PtTiNb2S8 in P3m1 by rev-vdW-DF2 -> V/N 19.0 Å³ per atom
CsCl-type LuPd by r2SCAN meta-GGA -> B0 110 GPa
Ag2GeSSe2 in Cmc2_1, biaxial ε∥ = +2.4%, (001) plane by HSE06 hybrid DFT -> computed electronic band gap 1.28 eV
Ag4Zn in C2/m by r2SCAN meta-GGA -> Vzz at the Zn nucleus -1.22 ×10²¹ V/m², EFG asymmetry parameter η at the Zn site 0.69, magnitude of the Zn quadrupole coupling constant 3.60 MHz, position of the highest-frequency peak in the zinc NQR spectrum 1.00 MHz
Ga3Al in I4/mmm by r2SCAN meta-GGA -> optical absorption per unit volume of a small spherical particle in water between 400 and 700 nm 1.6 μm²/μm³, optical absorption per unit volume of a small spherical particle in water between 700 and 1350 nm 0.54 μm²/μm³
Y3Zn4Si4 in Immm by r2SCAN meta-GGA -> B0 95 GPa
Bi3TiO7 in C222_1, (110) face, outermost layer half a layer of O, subsurface O and O by r2SCAN meta-GGA -> workfunction 5.16 eV
ZnGeO3 ilmenite by DD-RSH-CAM -> computed electronic band gap 6.05 eV
Hf2Ga3Al3 in Pmmm by r2SCAN meta-GGA -> V/N 16.7 Å³ per atom
La2ZrS5 in Pnma by BEEF-vdW -> V/N 22.4 Å³ per atom; vs expt.: volume 21.71 Å³/atom (100 K, diffraction)
La4NiPdN4 in Cmmm, biaxial ε∥ = +3.6%, (001) plane by PET-OMat-S (machine-learned potential) -> V/N 18.4 Å³ per atom
Sr3CaHf4O12 in Pm, N-on-O substitution, direct coordinates 0.71 0.29 0.69, Wyckoff symbol 2c by r²SCAN with HSE06 band edges (remark: further charges may be stable) -> ε(3+/2+) − Ev 1.48 eV, Ec − ε(3+/2+) 4.42 eV
Ag3VS2Se2 in Cmm2 by r²SCAN+D3(BJ) -> V/N 26.9 Å³ per atom
Rb3(B12H12)I in R-3m by GW (G₀W₀@r²SCAN) -> computed minimum vertical gap between the valence and conduction bands 7.41 eV, renormalisation factor Z at the valence-band maximum 0.82, quasiparticle renormalization factor Z at the CBM 0.86, bandgap calculated with spin–orbit coupling (SOC) 7.13 eV, computed spin-orbit-corrected direct band-gap energy 7.17 eV
Ba2GeN2 in Cmce by r2SCAN meta-GGA -> average Bader charge of Ba 1.38 e, average Bader charge of Ge 0.61 e, average Bader charge of N -1.69 e
Mg3Pt in P6_3cm by r2SCAN meta-GGA -> density of states at the Fermi level with spin-orbit coupling 0.44 per eV per atom, cohesion energy calculated with SO coupling 3.18 eV/atom
Ca2MgAg3Sn4 in P-4m2 by r2SCAN meta-GGA -> bare Drude plasma energy 4.48 eV, minimum principal-axis bare plasma energy ħω_p,min 1.90 eV, lowest volume plasmon energy Ep 11.82 eV, opaque-surface solar absorptance α_sol 41 %, fraction of daylight transmitted by a 10-nm-thick film 28 %, hyperbolic window width 0.00 eV
Cu2MgIn2S5 in Cm, p-type conduction by r²SCAN with spin–orbit coupling (remark: The undoped crystal's own electrons and holes change the coefficient by 10 μV/K or more up to 10¹⁹ per cm³ at 600 K and up to 10¹⁹ at 900 K, and the second set's often at heavier doping and lower temperature too. Those values, of which some even have their sign reversed, hang on the gap, and on giving electrons and holes the same relaxation time. r2SCAN usually makes a gap too narrow) -> maximum power factor divided by relaxation time at 300 K 7.5 ×10¹⁰ W/(m K² s), maximum power factor divided by relaxation time at 600 K 14 ×10¹⁰ W/(m K² s), maximum power factor divided by relaxation time at 900 K 20 ×10¹⁰ W/(m K² s)
KSrMnO4 in P2_12_12_1 by r²SCAN+U shifted to the HSE06 gap -> direct absorption edge (α = 1 μm⁻¹) 3.50 eV, computed onset–gap separation (E_onset − E_gap) 0.08 eV, direct absorption edge (α = 10 μm⁻¹) 3.74 eV, direct-transition absorption coefficient α(589 nm) 0.00 per μm, theoretical maximum power conversion efficiency of a 0.5 μm thick solar cell from direct absorption 1.2 %
MgCoBr4 in C2/m by r²SCAN+U+rVV10 shifted to the HSE06 gap -> long-wavelength refractive index 1.92, high-frequency dielectric constant 3.67, refractive index at 589 nm 1.96, birefringence Δn at long wavelengths 0.045, birefringence at 589 nm 0.050, νd 29
Pd3AgZn12 in P4/mmm by r2SCAN meta-GGA -> Drude plasma energy ħΩ_p 8.17 eV, Fermi-surface rms average of vF 11.8 ×10⁵ m/s, ρ0λ product 9.00 ×10⁻¹⁶ Ω m², smallest principal plasma frequency 8.00 eV, largest principal plasma frequency 8.25 eV, resistivity scaling figure of merit ρλ for the best axis 8.79 ×10⁻¹⁶ Ω m²
V4SiC2As in P-6m2 by r2SCAN meta-GGA -> B0 215 GPa
Rb4Zn2SnGe in Amm2 by r2SCAN meta-GGA -> electron effective mass along b 0.50 mₑ, me* along a 0.54 mₑ, electron mass parallel to the c-axis 0.90 mₑ
Sr3Au2Al9 in Immm by r2SCAN meta-GGA -> imaginary part of the interband dielectric function at 0.5 eV 58, imaginary part of the interband dielectric function at 0.75 eV 39, imaginary part of the interband dielectric function at 1 eV 30, imaginary part of the interband dielectric function at 1.25 eV 32, imaginary part of the interband dielectric function at 1.5 eV 24, imaginary part of the interband dielectric function at 2 eV 24